formula	symmetry	case	expt.	theory	result
PtGaSbS6	P2_1/m, No. 11	nonmagnetic calculation	-	r2SCAN+rVV10	density ρ 5.18 g/cm³; cohesive energy 3.77 eV/atom
BaSrMgSbAs	Cmc21	-	-	r2SCAN+rVV10	stiffness matrix element C44 15.3 GPa; stiffness matrix element C55 32.3 GPa; stiffness matrix element C66 25.5 GPa
thallium arsenic selenide	R3m, No. 160	-	C11 = 33.9 GPa (acoustic velocity)	r2SCANh	orientation-averaged shear modulus G 5.56 GPa; isotropic modulus of elasticity E 15.1 GPa; isotropic transverse contraction ratio 0.363; single-crystal elastic constant C11 25.8 GPa; single-crystal elastic constant C12 14.2 GPa; single-crystal elastic constant C13 15.4 GPa
BaAl4Sb2O12	I4/m, No. 87	positive charge carriers (holes)	-	r2SCAN + spin-orbit coupling	Seebeck coefficient at room temperature and a carrier concentration of 1e+18 cm⁻³ 597 μV/K; Seebeck coefficient at room temperature and a carrier concentration of 1e+19 cm⁻³ 400 μV/K; Seebeck coefficient at room temperature and a carrier concentration of 1e+20 cm⁻³ 209 μV/K; Seebeck coefficient at room temperature and a carrier concentration of 1e+21 cm⁻³ 55 μV/K
LaGeF7	P2_1/c, No. 14	-	-	r2SCAN	avg. Bader vol. (La) 17.8 Å³; avg. Bader vol. (Ge) 5.4 Å³; avg. Bader vol. (F) 14.9 Å³
RuRh5	P4/mmm, No. 123	-	-	r2SCAN	principal component of the electric field gradient at the ruthenium site -0.94 ×10²¹ V/m²; ηQ(Ru) 0.00; magnitude of the Ru quadrupole coupling constant 10.4 MHz; highest zero-field quadrupole resonance frequency of the Ru nuclei 3.13 MHz
Cs3PbCe3Te8	R-3m, No. 166	-	-	r2SCAN+rVV10	mean Bader effective charge QB of Cs 0.78 e; mean Bader effective charge QB of Pb 0.76 e; mean Bader effective charge QB of Ce 1.72 e; mean Bader effective charge QB of Te -1.03 e
Al2SSe2	I4_1md, No. 109	Te on the S site, substituted fraction x = 1/6	-	optPBE-vdW	theoretical max. energy gap near EF 2.321 eV; theoretical energy gap between occupied and unoccupied states 2.321 eV
Pnma YScO3(100) on P21/c Ca3WO6(010)	-	-	-	r2SCAN+rVV10 with HSE06 band edges	valence band discontinuity ΔEv (positive if higher in YScO3) 0.52 eV; conduction band discontinuity ΔEc (positive if higher in YScO3) 2.20 eV
V2GaN	P6_3/mmc, No. 194	-	-	r2SCAN	average volume per atom 12 A^3/atom
K2UMoO6(IO3)2	P2_1/c, No. 14	-	-	r2SCAN	ΔE_hull 0.0 meV/atom; cohesive energy 4.51 eV/atom; density ρ 4.54 g/cm³; formation energy per atom including spin-orbit coupling -1.761 eV/atom
Cs3MoF6	Fm-3m	-	-	r2SCAN+U shifted to the HSE06 gap	n(0) 1.55; ion-clamped dielectric constant 2.41; 589 nm refractive index 1.57; reciprocal dispersive power 59; photon energy hν at the 1 per micron onset of direct absorption 5.27 eV; theoretical blueshift of the absorption onset from the bandgap 1.61 eV
TeS	P1, No. 1	-	-	r2SCAN+rVV10	relative change in cell parameter a (%) for a relative volume change of 1% 0.44; relative change in lattice constant b (%) for a volume expansion of 1% 0.54; percent change in lattice parameter c per 1% change in volume -0.07
Ba5Ta2O9(O2)	C2/c, No. 15	-	-	r2SCAN	stiffness matrix element C46 4.6 GPa
BaSr2(PO4)2	R-3m	electrons	-	HSE06 + spin-orbit coupling	peak thermoelectric power factor per relaxation time at room temperature 11 ×10¹⁰ W/(m K² s); peak thermoelectric power factor per relaxation time at 600 K 29 ×10¹⁰ W/(m K² s); peak thermoelectric power factor per relaxation time at 900 K 49 ×10¹⁰ W/(m K² s)
TaVMo2O11	R3m, No. 160	atomically thin sheet, 1 layer thick	-	rev-vdW-DF2	cleavage energy 0.4 J/m2
BaOsO3	Pm-3m	-	-	r2SCAN	absorptive part of the interband relative permittivity at 3 eV 0.65; absorptive part of the interband relative permittivity at 5 eV 2.2
palladium monotelluride	Fm-3m, No. 225	ε_biax = +1% in the (001) plane	-	PET-OMat-S (machine-learned potential)	strain energy 2.846 meV/atom; average in-plane normal stress (+ tensile, − compressive) 1.942 GPa
AgBS2	P2_1, No. 4	-	-	r2SCAN	stiffness matrix element C46 -1.8 GPa
tetragonal Ta2Ni(211) on a rhombohedral Pd20Te7(11-20) substrate	-	-	-	r2SCAN+rVV10	interfacial work of separation 4.45 J/m2; shortest distance across the interface 2.46 Å; work function of Ta2Ni minus that of Pd20Te7 -0.56 eV
wurtzite ZnO	P63mc	-	-	r2SCAN	magnitude of the O quadrupole coupling constant 0.096 MHz; highest zero-field quadrupole resonance frequency of the O nuclei 0.029 MHz
GaAl7N8	Cm	neutral Al vacancy, site 4b at 0.33 0.25 0.17, Al-rich	-	r2SCAN	E_f 9.5 eV
SbTe2Se6	C2/m	(20-1) surface, ending in 3 Se over SbTe2	-	r2SCAN+rVV10	work of cleavage 21.3 meV/Å^2; scalar surface stress ½ Tr f (positive if tensile) 0.1 N/m
Ga2SnSe4	Cccm	-	-	r2SCAN+rVV10	ΔE_hull 38 meV/atom; cohesive energy 3.51 eV/atom; density ρ 5.37 g/cm³; formation energy per atom including spin-orbit coupling -0.595 eV/atom